First-principles data

1. B2O3 (space group Fdd2, #43): r2SCAN atomic volume 10.7 A^3/atom; vs observed: B2O3 (P3121): volume = 9.05 Å³/atom (diffraction)
2. InAl2N3 (space group P3m1): WC theoretical Eg 1.15 eV
3. CsCl-type CaTl (space group Pm-3m): PBEsol atomic volume 27.9 A^3/atom; vs observed: volume = 28.47 Å³/atom (diffraction)
4. zinc-blende GaAs (space group F-43m, #216), +1.2% biaxial strain in the (001) plane: HSE03 theoretical lowest direct band-gap energy E_dir 1.041 eV; vs observed: unstrained GaAs (F-43m): band gap = 1.43 eV (bulk)
5. alpha′-Ag3In (space group Pm-3m, #221): MACE-MPA-0 (machine-learned potential) (remark: without LO-TO splitting) top zone-centre optical mode 132 cm^-1
6. Li2MgF4 (lithium magnesium fluoride) (space group Pbam, #55): r2SCAN theoretical smallest direct gap 8.71 eV
7. layered LiCoO2 (space group R-3m, #166), -3% biaxial strain in the (10-10) plane, other dimensions held: PBEsol (remark: doubtful) harmonic average of the effective mass of holes over crystal directions 3.557 mₑ, mean in-plane stress (negative in compression) -12.96 GPa
8. WC-type RuB: time-dependent LDA main peak position of the TDDFT energy-loss function 28.0 eV
9. CdCS3 (space group R-3c, #167): PBEsol E_form 0.01 eV per atom
10. H5O2F (space group P21212): r2SCAN+rVV10 theoretical smallest direct gap 7.02 eV
11. BaMgTi2O6 (barium magnesium titanium oxide) (space group R3, #146): r2SCAN E_form -3.19 eV per atom
12. hcp Cd (space group P63/mmc), -0.8% uniaxial strain along [0001]: PBEsol atomic volume 21.0 A^3/atom; vs observed: unstrained Cd (P63/mmc): volume = 21.59 Å³/atom (diffraction)
13. Na6CdSe4 (sodium cadmium selenide) (space group P63mc, #186): HSEsol E_form -1.10 eV per atom
14. ilmenite CdSnO3: HSE06 net magnetization 0.00 Bohr magnetons per atom
15. ordered Zn0.5Hg0.5Se (space group P3m1, #156): PBE E_form -0.44 eV per atom
16. RbCd4As3 (space group P4/mmm): r2SCAN+rVV10 density ρ 5.96 g/cm^3, energy of cohesion 2.24 eV per atom